DFT results

compound & symmetry & functional & remark & result & lab value \\
\hline
Tm₂Ni₂O₇ & Fd-3m, No. 227 & r2SCAN+U & 4f levels left out & calculated least direct gap 1.07 eV & - \\
SiO₂ (silicon(IV) oxide) & Pm-3m, No. 221 & hybrid DFT (HSE06) & - & calculated least direct gap 7.37 eV; calculated band gap with spin-orbit coupling 7.37 eV & SiO2 (P42/mnm): optical gap 8.75 eV (single crystal, 290 K, optical absorption threshold); SiO2 (amorphous, fused silica): band gap 9.0 eV (298 K) \\
SnSi₂Te₆ & C2/c, No. 15 & hybrid DFT (HSE06) & - & calculated least direct gap 0.89 eV; calculated band gap with spin-orbit coupling 0.59 eV; calculated least direct gap with spin-orbit coupling 0.86 eV & - \\
Mg₃WO₆ & R-3, No. 148 & GW (G0W0 from r2SCAN) & - & calculated least direct gap 5.70 eV; quasiparticle weight at valence top 0.76; quasiparticle weight at conduction bottom 0.80; calculated band gap with spin-orbit coupling 5.52 eV; calculated least direct gap with spin-orbit coupling 5.65 eV & - \\
LiSrRhF₆ & P312, No. 149 & hybrid DFT (HSE06) & - & calculated least direct gap 4.70 eV & - \\
C14H17NO3S & P21 & hybrid DFT (HSE06) & - & calculated least direct gap 5.22 eV; calculated band gap with spin-orbit coupling 5.22 eV & - \\
C₁₃H₈CuN₄O₆ & P-1, No. 2 & hybrid DFT (HSE06) & - & calculated least direct gap 2.26 eV & - \\
Mg₃IrO₆ & R-3, No. 148 & hybrid DFT (HSE06) & - & calculated least direct gap 1.94 eV & - \\